Calculated properties

HSE06 hybrid DFT predicts that cubic Ba2BiNiO6 (Fm-3m) has a calculated bandgap E_g for a single spin orientation of 2.04 eV.
r²SCAN+SOC gives negative charge carriers (e⁻) in tetragonal HoIrSi3 (I4mm) (remark: The undoped crystal's own electrons and holes change the coefficient by 10 μV/K or more up to 10²¹ per cm³ at 300 K, up to 10²¹ at 600 K and up to 10²¹ at 900 K, and the second set's often at heavier doping and lower temperature too. Those values, of which some even have their sign reversed, hang on the overlap, and on giving electrons and holes the same relaxation time. In the DFT code and without spin-orbit coupling, HSE06 gives these bands no gap) a thermoelectric power at 300 K and a carrier density of 1e+18 cm⁻³ of 2 μV K⁻¹, a thermoelectric power at 300 K and a carrier density of 1e+19 cm⁻³ of 2 μV K⁻¹, a thermoelectric power at 300 K and a carrier density of 1e+20 cm⁻³ of 2 μV K⁻¹ and a thermoelectric power at 300 K and a carrier density of 1e+21 cm⁻³ of 1 μV K⁻¹.
r2SCAN meta-GGA predicts that tetragonal TiPd4Zn2Ga (P4/mmm) has a g(E_F) of 0.46 per eV per atom.
vdW-DF-cx predicts that Rb2BiSbO4 (C2) (-1.5% uniaxial strain along [100]) (remark: doubtful: it relaxed to a cell whose proportions differ from the given one's by over 8%) has an E_strain of 0.583 meV per atom and a uniaxial tensile stress (negative in compression) of -0.645 GPa.
r2SCAN meta-GGA gives tetragonal La2Sn5Ge (I4mm) an elastic shear modulus of 26.1 GPa, an elastic modulus (E) of 67.1 GPa, a Poisson's ratio (μ) of 0.28, a density ρ of 7.23 g cm⁻³, an inverse volume compressibility of 51.5 GPa and a universal anisotropic index of 0.45.
r2SCAN meta-GGA predicts that BaIn2Ge2 (Pnma) has a main component V_zz of the EFG tensor at Ba of -2.71 ×10²¹ V/m², an EFG asymmetry (Ba) of 0.97, an absolute value of the nuclear quadrupole coupling constant of barium of 15.5 MHz and a highest pure quadrupole resonance frequency of barium of 8.88 MHz.
N12 gives Co substituting for Pd (site 1 of 5) in MgHf3Pd12 (P4/mmm) (1 in 24) (remark: doubtful: it includes the strain energy of another functional's geometry) a ΔE_sub of 1.38 eV.
r2SCAN meta-GGA predicts that tetragonal Rb2PdF4 (P4/mmm) has a minimum palladium–fluorine bond distance d_min of 1.97 Å and a minimum rubidium–fluorine bond distance d_min of 2.90 Å.
HSE06 hybrid DFT predicts that the B vacancy neighboring a substitutional Mg impurity at the B site in h-boron nitride (remark: Mg_B–v_B(-1) has rearranged away from the named sites; Mg_B–v_B can rearrange into a lower defect; v_B can rearrange into a lower defect) has an E_b for E_F at midgap (positive if bound) of 2.02 eV.
r2SCAN meta-GGA gives monoclinic Cu2F5 (C2/c) a phonon band centre of 283 cm⁻¹, a Debye temp. (from avg. phonon frequency) of 542 K, a maximum phonon gap of 0 cm⁻¹, an energy of zero-point lattice vibrations of 52.6 meV per atom and a constant-volume specific heat (Cv, 298 K) of 0.662 kJ/(kg K).
a hybrid's calculation of manganese's light (HSE06 ΔSCF on r²SCAN+U's structure, scaled to measurement) gives orthorhombic YCuMg3S5 (Cmcm) an emission energy E_em of Mn²⁺ of 1.8 eV.
r2SCAN meta-GGA gives hexagonal MoPdP2 (P63/mmc) an average QTAIM charge of Mo of 0.97 e, an average QTAIM charge of Pd of 0.05 e and an average QTAIM charge of P of -0.51 e.